Calculated properties

crystal	symmetry	system	method	mean atomic volume [A^3/atom]	experiment
ScNiGa	Imm2	no spin	DFT (PBE)	16	-
yttrium(III) phosphide	Fm-3m, No. 225	-	DFT (PBEsol)	22	volume 22.57 Å³/atom (diffraction)